Calculated properties

| Compound | Space group | System | Functional | Result | measured |
|---|---|---|---|---|---|
| monoclinic aluminum orthoniobate | C2/m | temp. 300 K | DFT (r2SCAN) | median phonon mean free path for heat conduction 57 nm; thermal-conductivity-weighted median phonon group velocity 3.7 km/s; median relaxation time of heat-carrying phonons 13 ps | - |
| alpha-gallium sesquioxide | R-3c | - | PBE0 | electronic contribution to the dielectric constant 3.83; lowest zone-center optical phonon frequency 158 cm^-1; highest Γ-point phonon frequency including LO–TO splitting 717 cm^-1 | electronic permittivity = 3.69 (α, corundum) |
| Ba$_{3}$Sc$_{2}$NpO$_{9}$ | P-3m1 | - | r²SCAN shifted to the HSE06 gap | zero-frequency electronic refractive index 2.07; electronic contribution to the dielectric constant 4.27; refractive index n (λ = 589 nm) 2.12; optical birefringence (λ → ∞) 0.000; 589 nm birefringence 0.001; Abbe's number 27 | - |
| C$_{2}$H$_{5}$NaO$_{6}$P$_{2}$Zn | P2$_{1}$/c | chlorine at the oxygen position, Wyck. 4e, frac. coords [0.38, 0.54, 0.08] | r²SCAN+rVV10 with HSE06 band edges | transition level ε(1+/1-) measured from the VBM 3.91 eV; transition level ε(1+/1-) measured down from the CBM 2.67 eV | - |
| TiSi$_{3}$O$_{8}$ | P3 | neutral missing oxygen atom (site 1 of 4), periodic cell with 36 atoms | DD-RSH-CAM | calculated largest spacing between adjacent energy levels near the Fermi level 8.660 eV; calculated electronic gap between occupied and empty levels 8.660 eV | - |
| NaY(CN$_{2}$)$_{2}$ | Pbcn | - | DFT (r2SCAN) | electron effective mass for density of states calculations 3.6 mₑ; effective density of states at the conduction band edge at 300 K 1.7e+20 cm⁻³; energy distance from the lowest conduction band to the next 0.00 eV; m$_{h}$ 2.4 mₑ; valence band DOS mass 3.3 mₑ; effective density of states for holes at T = 300 K 1.5e+20 cm⁻³ | - |
| Sr$_{3}$W$_{2}$O$_{9}$ | C2/c | vacancy-mediated strontium self-diffusion, ion charge: 2, path: the easiest | HSE06 on a learned potential's paths | migration energy 0.87 eV | - |
| K$_{2}$MnU$_{3}$O$_{12}$ | R-3m | - | hybrid DFT (HSE06) | calculated min. direct gap 3.17 eV; calculated E$_{g}$^SOC 2.64 eV | - |
| zirconium tungstate | Pmn2$_{1}$ | - | DFT (r2SCAN) | electronic contribution to the dielectric constant 3.31; ionic contribution to the dielectric constant 6.86; refraction index 1.82; optical anisotropy Δn 0.040; below-bandgap Fresnel reflectance 0.084; electronic polarizability volume 20.7 Å³ per formula unit | - |
| CrAl4 | I4/m | spins alternating (001) planes | DFT-PBEsol | DOS near E$_{F}$ (about ±0.4 eV) 0.535 states/eV per atom; maximum local spin moment 0.760 μB; energy relative to the FM-initialized state 1.10 meV per Cr atom | - |
| Ni$_{2}$Mn$_{3}$Fe(PO$_{4}$)$_{6}$ | P1 | - | r²SCAN+U | formation energy per atom -2.1 eV per atom | - |
| C$_{18}$H$_{18}$N$_{4}$O$_{8}$S$_{2}$Zn | P-1 | - | r²SCAN + spin-orbit coupling | SOC-induced valence-band spin splitting 0.00 meV; valence-band spin-splitting strength α$_{v}$ 0.00 eV Å; conduction-electron spin splitting 0.00 meV; spin-splitting strength α in the conduction band 0.00 eV Å | - |
| dipalladium silicide | P-62m | +2% (10-10) biaxial strain | r²SCAN+rVV10 | V/N 14 Å³ per atom | unstrained Pd2Si (P-62m): volume = 13.94 Å³/atom (diffraction) |
| LaInAl3 | Imma | - | DFT (r2SCAN) | In 5p orbital occupancy per atom 1.8; E$_{F}$-referenced center of mass of the occupied In 5p partial DOS -2.82 eV; Al 3p orbital occupancy per atom 2.0; E$_{F}$-referenced center of mass of the occupied Al 3p partial DOS -3.37 eV | - |
| CaMnRhSi$_{2}$ | I-4m2 | - | DFT (r2SCAN) | real part of the relative permittivity at 633 nm 0.70; imaginary part of the relative permittivity at 633 nm 18 | - |
| Dy$_{2}$Pt$_{9}$Ge$_{3}$ | C2/c | - | DFT (r2SCAN) | average Bader charge of Dy 1.78 e; average Bader charge of Pt -0.63 e; average Bader charge of Ge 0.70 e | - |